Mg2ScPt3 (P4/mmm, No. 123) by vdW-DF-cx => volume 16.2 Å3/atom
NbSe2S (P21/m, No. 11) by r2SCAN+rVV10 => volume 20.4 Å3/atom
MoRu7 (Cmm2, No. 35) by PBEsol => volume 13.6 Å3/atom
BaGe2PN5 (P212121, No. 19) by r2SCAN+rVV10 => volume 13.2 Å3/atom
Ga3AlP2Sb2 (Cm) by PET-OMAD-S (machine-learned potential) => volume 24.3 Å3/atom
AuGeS (Pmn21, No. 31) by r2SCAN => volume 20.2 Å3/atom
Co2Ni3Si10 (Immm, No. 71), +1.2% equibiaxial strain in (001) by r2SCAN => volume 12.9 Å3/atom
NiW0.25Mo0.75O4 (P2/c, No. 13), random solid solution by r2SCAN+U => volume 10.6 Å3/atom
DyCdGa (P-62m, No. 189) by r2SCAN => volume 21.8 Å3/atom
K2ZnGeCl6 (R3), +3% biaxial strain in the (10-10) plane by PBEsol => volume 31.9 Å3/atom
Zn2F3I (Cm, No. 8) by r2SCAN+D3(BJ) => volume 21.7 Å3/atom
Mg7(HPO4)4(PO4)2 (P-1) by r2SCAN => volume 10.2 Å3/atom [experiment: volume 10.16 Å³/atom (296 K, diffraction)]
Pd4AgZnI (P4/mmm, No. 123) by r2SCAN => volume 18.0 Å3/atom
Sr3CuIrO6 (C2/c) by r2SCAN => volume 13.8 Å3/atom [experiment: volume 13.74 Å³/atom (diffraction)]
ZnRhSi2 (P4/nmm, No. 129), [010] axis strained uniaxially by +1.5% by LDA => volume 14.1 Å3/atom
Ti4IrIn (C2/m) by r2SCAN => volume 16.8 Å3/atom
Y3Si (Pm-3m, No. 221) by r2SCAN => volume 25.2 Å3/atom
Rh4Sn3P (Pm, No. 6) by r2SCAN => volume 17.5 Å3/atom
Co2HfSi2 (I4/mmm), at 2 GPa by LDA => volume 12.5 Å3/atom
Sc2(CN2)3 (R-3c, No. 167) by r2SCAN => volume 13.5 Å3/atom
Al2Tl2SSe3 (P3m1, No. 156), -3% equibiaxial strain in (0001) by PBEsol => volume 21.5 Å3/atom
Cr2Se2ClI (Pmm2, No. 25), +2% equibiaxial strain in (001) by rev-vdW-DF2 => volume 24.6 Å3/atom
NiPNO5 (Pmn21, No. 31) by r2SCAN+U+rVV10 => volume 13.8 Å3/atom
Cu2Ga2SSe3 (C2, No. 5) by HSEsol => volume 20.6 Å3/atom
KMoO2F (P3121) by r2SCAN+rVV10 => volume 13.0 Å3/atom
C3H16F7N (P63, No. 173) by r2SCAN+rVV10 => volume 8.5 Å3/atom
CoCu2 (C2/m, No. 12) by PBEsol => volume 11.1 Å3/atom
Cu2O(SeO4) (C2/c, No. 15) by r2SCAN => volume 11.8 Å3/atom
Ba3Ag2O5 (Pbca, No. 61) by HSE06 => volume 17.8 Å3/atom
NaCuMg3V3O12 (C2/c, No. 15) by r2SCAN+U => volume 11.9 Å3/atom
δ-Er2S3 (P21/m) by HSE06+D3 => volume 22.1 Å3/atom [experiment: volume 22.95 Å³/atom (diffraction)]
FeMnSe3 (P21/m, No. 11) by PET-OMat-S (machine-learned potential) => volume 18.7 Å3/atom